Computed values

crystal	symmetry	case	method	remark	result	expt.
tetragonal C<sub>2</sub>CaCoFe	#119	-	LDA	-	V/N 11 Å³ per atom	-
cubic Ag<sub>3</sub>HfRbS<sub>4</sub>	#215	-	r2SCAN+rVV10	-	energy above the convex hull 85 meV/atom; cohesive energy 4.13 eV atom⁻¹; calculated density 4.77 g/cm3; formation energy with SOC -0.871 eV atom⁻¹	-
monoclinic NPtV<sub>3</sub>	#12	(1 1 0) facet, 10.6 Å slab	HSE	-	vacuum work function 3.8 eV	-
chalcopyrite zinc germanium arsenide	-	under biaxial strain of +3.6% in the (001) plane	r²SCAN	-	V/N 23 Å³ per atom	unstrained ZnGeAs2 (I-42d): volume 22.40 Å³/atom (diffraction)
monoclinic C<sub>10</sub>H<sub>13</sub>N<sub>5</sub>OS	#5	-	r2SCAN+rVV10	-	m* of holes at 3° from the a-axis 22 m_e; hole effective mass along [010] 27 m_e	-
ScPtIn	P-62m	-	r²SCAN	-	formation energy per atom -1.0 eV atom⁻¹	-
film of TiO<sub>2</sub>(112) (I4<sub>1</sub>/amd) on orthorhombic AlGaN<sub>2</sub>(100) [wurtzite (11-20)]	-	-	r2SCAN+rVV10	-	ideal work of separation (W<sub>sep</sub>) 2.88 J/m2; closest atomic contact across the interface 1.75 Å; interfacial dipole energy 1.10 eV	-
a-Al<sub>0.51</sub>Si<sub>0.49</sub>O<sub>x</sub>N<sub>y</sub> (N/(N+O) = 0.22)	-	-	r2SCAN+rVV10	a learned potential made the glass	mass density (ρ) 2.88 g/cm3	-
NbWTiC3	P3m1	on the lattice of NbWSiC3	PET-MAD-S 1.6 (machine-learned potential)	-	lowest optical-branch frequency at the BZ center (negative for an imaginary mode) 87.08 1/cm	-
monoclinic Au<sub>3</sub>Pd<sub>4</sub>Sb<sub>2</sub>	#12	-	r²SCAN	-	density of states at the Fermi energy including spin-orbit interaction 0.30 per eV per atom	-
triclinic C<sub>22</sub>H<sub>18</sub>N<sub>4</sub>O<sub>6</sub>	#2	-	r2SCAN+rVV10 shifted to the HSE06 gap	-	refractive index in the long-wavelength limit 1.90; high-frequency relative permittivity 3.63; RI at 589 nm 2.01; optical anisotropy Δn in the long-wavelength limit 0.642; refractive-index anisotropy at 589 nm 0.803; constringence 9.2	-
film of cubic HfRu(110) on hexagonal WSe<sub>2</sub>(0001)	-	-	r2SCAN+rVV10	-	closest atomic contact across the interface 2.60 Å; interfacial dipole energy 0.17 eV	-
Tm2H2BrCl3	P3m1	-	r2SCAN+rVV10	-	hole effective mass in the ab plane 2.0 m_e; hole effective mass along [001] 2.5 m_e	-
L12 Pt3Zn	Pm-3m	-	r²SCAN	-	superconducting gap Δ 0.21 meV; spread in the pairing gap Δ 77 %; λ<sub>L</sub> 37 nm; ξ 330 nm; phonon-enhanced Sommerfeld coefficient 14 mJ/(K² mol of formula units); spin-summed density of states at the Fermi energy 0.94 per eV per atom	-
tetragonal BiGe<sub>2</sub>La<sub>4</sub>	#122	(3 2 1) facet	r²SCAN	-	surface energy γ 0.9 J/m2	-
rhombohedral Br<sub>2</sub>HLa	#160	using the LaHCl<sub>2</sub> cell parameters	PET-MAD-S 1.6+D3(BJ) (machine-learned potential)	-	lowest optical-branch frequency at the BZ center (negative for an imaginary mode) 110.6 1/cm	-
Ti5Rh4Ga	P4/mmm	-	r²SCAN	-	absorption cross section per unit volume of a small sphere in water from 400 to 700 nm 12 μm²/μm³; absorption cross section per unit volume of a small sphere in water from 700 to 1350 nm 6.3 μm²/μm³	-
orthorhombic CdMg<sub>2</sub>S<sub>3</sub>	#43	vacancy on the cadmium sublattice (V<sub>Cd</sub>)	r2SCAN with HSE06 band edges	further charges may be stable	emission FWHM at room temperature for electron capture in charge state -1 0.45 eV	-
monoclinic lead tetragermanate	#5	-	r²SCAN	-	high-frequency relative permittivity 3.69; ionic part of the relative permittivity 10.4; real part of the refractive index 1.92; optical anisotropy Δn 0.079; reflectivity below the band gap 0.099; electronic polarizability 20.1 Å³ per formula unit	PbGe4O9 (otjisumeite): refractive index 1.943 (single crystal, at 589 nm, greatest principal value)
orthorhombic PbS<sub>4</sub>Sc<sub>2</sub>	#62	-	r2SCAN + SOC	-	valence-band spin splitting Δ<sub>v</sub> 0.00 meV; valence-band spin-splitting coefficient α 0.00 eV Å; conduction-electron spin splitting 0.00 meV; conduction-band spin-splitting coefficient α 0.00 eV Å	-
film of hexagonal MoP(0001) on rhombohedral Fe<sub>2</sub>O<sub>3</sub>(0001)	-	-	r2SCAN+rVV10	-	closest atomic contact across the interface 2.01 Å; interfacial dipole energy 0.67 eV	-
tetragonal Al<sub>4</sub>Mn<sub>3</sub>Ni	#123	-	r²SCAN	-	average volume of manganese atoms by Bader partitioning 15.7 Å^3; average volume of nickel atoms by Bader partitioning 18.3 Å^3; average volume of aluminum atoms by Bader partitioning 10.2 Å^3	-
orthorhombic GaMn<sub>5</sub>Ru<sub>6</sub>	#65	-	r²SCAN	-	slope of ln(magnetic moment) vs. ln(volume) 1.19; modulus of hydrostatic compression 207 GPa	-
monoclinic Hf<sub>5</sub>N<sub>6</sub>Zr	#12	-	r²SCAN	-	calculated density 12.67 g/cm3; cohesive energy 7.41 eV atom⁻¹; density of states at the Fermi energy 0.302 per eV per atom	-